First-principles data

ordered TaW0.5Mo0.5P2 [P3m1] by PET-OMAD-S (machine-learned potential) => ΔH$_{f}$ -0.8 eV per atom
LiCrTe2 [R-3m] by DFT (r2SCAN) => ΔH$_{f}$ -0.6 eV per atom
pyromorphite (Pb$_{5}$(PO$_{4}$)$_{3}$Cl) by BLYP => ΔH$_{f}$ -1.9 eV per atom
Sc6GeSe5 [C2/m] by DFT (r2SCAN) => ΔH$_{f}$ -1.7 eV per atom
triclinic C$_{28}$H$_{12}$F$_{2}$I$_{2}$N$_{4}$S$_{12}$ [#2] by r2SCAN+rVV10 => ΔH$_{f}$ 0.2 eV per atom
monoclinic C$_{9}$H$_{9}$Br$_{2}$CuN$_{2}$ [#12] by r2SCAN+rVV10 => ΔH$_{f}$ -0.1 eV per atom
AgCu2PS4 [Pmn21] by DFT (r2SCAN) => ΔH$_{f}$ -0.3 eV per atom
orthorhombic Cu$_{2}$CdGeSe$_{2}$Te$_{2}$ [#42] by DFT (LDA) (remark: doubtful: it includes the strain energy of another functional's geometry) => ΔH$_{f}$ -0.2 eV per atom
hexagonal Zr$_{2}$TaAlB$_{8}$ [#191] by DFT (r2SCAN) => ΔH$_{f}$ -0.7 eV per atom
tetragonal Cs$_{2}$CaBr$_{4}$ [#139] by r2SCAN+rVV10 => ΔH$_{f}$ -2.2 eV per atom
triclinic CsAgI$_{2}$Br$_{6}$ [#1] by r2SCAN+rVV10 => ΔH$_{f}$ -0.5 eV per atom
RbTbS2 [R-3m] by r2SCAN+rVV10 => ΔH$_{f}$ -2.2 eV per atom
orthorhombic BaMoO$_{3}$ [#20] by r2SCAN+U => ΔH$_{f}$ -2.6 eV per atom [measured: BaMoO3 (cubic perovskite, Pm-3m): formation enthalpy = -1228 kJ/mol (powder, 298.15 K, oxygen bomb calorimetry)]
TcMn4Os5 [P4/mmm] by DFT-PBEsol => ΔH$_{f}$ 0.1 eV per atom
triclinic Cu$_{21}$Mn$_{3}$Si$_{3}$O$_{12}$(PO$_{4}$)$_{5}$ [#1] by DFT (r2SCAN) => ΔH$_{f}$ -1.4 eV per atom
fluorite-type PtSn$_{2}$ by DFT (r2SCAN) => ΔH$_{f}$ -0.4 eV per atom
rhombohedral HgIn$_{4}$As$_{4}$S [#160] by SOGGA => ΔH$_{f}$ -0.2 eV per atom
monoclinic Sr$_{2}$LuBiO$_{6}$ [#14] by DFT (r2SCAN) => ΔH$_{f}$ -2.7 eV per atom
monoclinic Zr$_{2}$TiS$_{5}$Se [#8] by DFT (r2SCAN) (remark: doubtful: it includes the strain energy of another functional's geometry) => ΔH$_{f}$ -1.7 eV per atom
cubic Pt$_{3}$Bi$_{2}$Se$_{2}$ [#199] by DFT-PBEsol => ΔH$_{f}$ -0.3 eV per atom
tetragonal MgZnSi$_{2}$P$_{4}$ [#82] by r2SCAN+rVV10 => ΔH$_{f}$ -0.4 eV per atom
cubic CaPdAu$_{4}$ [#216] by DFT (r2SCAN) => ΔH$_{f}$ -0.4 eV per atom
tetragonal ZrNbO$_{4}$ [#113] by DFT (r2SCAN) => ΔH$_{f}$ -3.2 eV per atom
monoclinic Pt$_{3}$SSe$_{5}$ [#8] by r2SCAN-L (remark: doubtful: it includes the strain energy of another functional's geometry) => ΔH$_{f}$ -0.4 eV per atom